monoclinic ordered Hf0.5Ti0.5VO4 in P2 by DFT-PBE => density of electronic states g(E) within roughly 0.4 eV on either side of the Fermi level 0.387 states/eV per atom, spin polarisation in the vicinity of the Fermi level 97.41 %, maximum atom-resolved spin moment 1.076 μB
tetragonal Ba4Hf3PoO12 in I4/m by a calculation of effective masses (r²SCAN on HSE06's structure, without spin-orbit coupling) (remark: or more) => heaviest principal electron mass 50 m₀
tetragonal TiSi2C3 in I-4m2, ε_biax = +3% in the (001) plane by PBEsol on HSE06 bands + SOC (remark: doubtful) => μ_n (300 K, normal to strain plane) 49.47 cm²/Vs, Tr(μ_h)/3 at T = 300 K 212.7 cm²/Vs, hole mobility perpendicular to the strained plane at 300 K 261.8 cm²/Vs
tetragonal NbRuPtCu intermetallic in P4mm by DFT-PBEsol => product of resistivity and electron mean free path, averaged over directions 26.38 10⁻¹⁶ Ω m², ρλ perpendicular to the c-axis 27.23 10⁻¹⁶ Ω m², out-of-plane (c-axis) ρλ product 24.82 10⁻¹⁶ Ω m², Poisson's ratio (Hill) 0.345
monoclinic LiMn2F6 (lithium manganese fluoride) in P21/c by DFT-PBE => heat of formation -2.53 eV/atom
trigonal MgCdZn4O6 (magnesium cadmium zinc oxide) in P3m1 by MACE-MPA-0 (machine-learned potential) => heat of formation -1.68 eV/atom
rhombohedral perovskite LaAlO3, uniaxial ε_[1-100] = +2.4%, ε_⊥ = 0 by DFT (LDA) => static k value 26.7; vs measured: unstrained LaAlO3 (R-3c): static permittivity = 24.1 (single crystal, K11 and K33 about equal, at 145 GHz)
cubic LaAc3Ni intermetallic in Pm-3m by DFT-r2SCAN => maximum atomic magnetic moment μ_max 0.71 μB, net magnetization 0.00 T, magnitude of the spin polarization at the Fermi level 0.0 %, energy by which FM order is favored over the best competing order -97.6 meV per magnetic atom
trigonal HfZrCAs in P3m1 by DFT-PBEsol => θ_D^el 303.7 K
hexagonal BaAlSi (barium aluminum silicide) in P-6m2 by DFT-PBEsol => ρλ perpendicular to the c-axis 16.21 10⁻¹⁶ Ω m², out-of-plane (c-axis) ρλ product 40.46 10⁻¹⁶ Ω m²
trigonal MgGa2As2Se2S2 in P-3m1 by optB86b-vdW => heat of formation -0.69 eV/atom
Ag7O8 in Fm-3m by DFT-r2SCAN => theoretical band gap 0.00 eV
orthorhombic YCoSn intermetallic in Pnma by DFT-r2SCAN => theoretical band gap 0.00 eV
SnTe2 (tin telluride), isolated sheet, untwisted bilayer, Te over a subsurface Te site of the other layer by r²SCAN+D3(BJ) (remark: doubtful) => density of electronic states g(E) within roughly 0.2 eV on either side of the Fermi level 0.388 states/eV per atom
tetragonal SrIr2Al4 intermetallic in I4/mcm, (100) slab by DFT-r2SCAN => E_vac − E_F 2.69 eV
hexagonal TaHS2 in P63/mmc, temperature: 300, bands: hse06, carriers: holes, doping: 19 by r²SCAN's bands fitted to HSE06's (with spin-orbit coupling) => HSE06+SOC band gap of the bands used 2.67 eV
Ag3Ir in Pm-3m by TPSS => density of electronic states g(E) within roughly 0.4 eV on either side of the Fermi level 0.749 states/eV per atom, mixing energy relative to Ir and Ag in the Fm-3m structure 403.3 meV/atom
monoclinic ordered Sn0.5Ge0.5SSe in C2 by DFT-PBEsol => static k value 11.0
cubic ZnAs2N4 in Fd-3m, temperature: 300, bands: hse06, carriers: electrons, doping: 19 by phonons at Γ and the response to a field (r²SCAN) => ε_static as supplied to AMSET 14.3, effective polar-optical-phonon (POP) energy 80 meV
Ni Σ5(310) with Zr by DFT-PBE => boundary energy σ_GB -0.318 J m-2, mean solute segregation energy -1.95 eV per solute, grain boundary embrittling potency -0.920 eV per solute, segregation energy for the most loosely bound solute -1.95 eV
YOs2Si2 in I4/mmm by DFT-r2SCAN => atomic volume 16.7 Å³ per atom
K2NaMnF6 in I4/mmm by DFT-r2SCAN => theoretical lowest direct bandgap 1.16 eV
orthorhombic UO2Cl2 in Pnma by r²SCAN+rVV10 => shear modulus 19 GPa, tensile modulus 47 GPa
Bi2FeCrO6 in C2/m by r²SCAN+U => maximum atomic magnetic moment μ_max 3.89 μB, net magnetization 0.00 T, energy by which FM order is favored over the best competing order -88.7 meV per magnetic atom
hexagonal LiNbO2 (lithium niobium oxide) in P63/mmc, P = 8 GPa by HSE06@PBE => theoretical direct band gap 2.490 eV
rhombohedral ordered Hf0.5Zr0.5OSe in R3, gap: HSE06, wavelength: 589, thickness: 500 by r²SCAN with spin-orbit coupling, by independent particles and with the shift to HSE06's gap, at long wavelengths => independent-particle refractive index with SOC in the long-wavelength limit 2.72, zero-frequency IPA birefringence including spin–orbit interaction 0.000
ThBi in Fm-3m by r²SCAN+rVV10 => heat of formation -0.74 eV/atom
K4LiBi2 in R-3m by DFT-PBE => heat of formation -0.36 eV/atom
rhombohedral CdCl2 (cadmium chloride) in R-3m, ε_biax = -1.2% in the (0001) plane by PBE+D3(BJ) => lattice constant a 3.802 Å, c 17.65 Å, calculated density 4.134 g/cm^3, average nearest-neighbor distance 2.639 Å, minimum distance from Cd to its nearest neighbors 2.639 Å, d_max from Cd to its first coordination shell 2.639 Å; vs measured: unstrained CdCl2 (R-3m): density = 4.05 g/cm³ (298 K); unstrained CdCl2 (hexagonal, R-3m): a = 3.854, c = 17.46 Å
orthorhombic Ta2VCAs in Cmcm by DFT-PBE => calculated density 11.83 g/cm^3, E_compound − E_competing phases 41 meV/atom, cohesive energy per atom 7.04 eV/atom, DOS at the Fermi level 0.60 per eV per atom
beta-Mg3As2 in P-3m1 by DFT-r2SCAN => atomic volume 21.2 Å³ per atom; vs measured: Mg3As2 (Pn-3m): volume = 22.70 Å³/atom (diffraction)
rhombohedral Zn2Mo3O8 (zinc molybdenum oxide) in R-3m by r²SCAN+U => calculated density 5.76 g/cm^3, E_compound − E_competing phases 102 meV/atom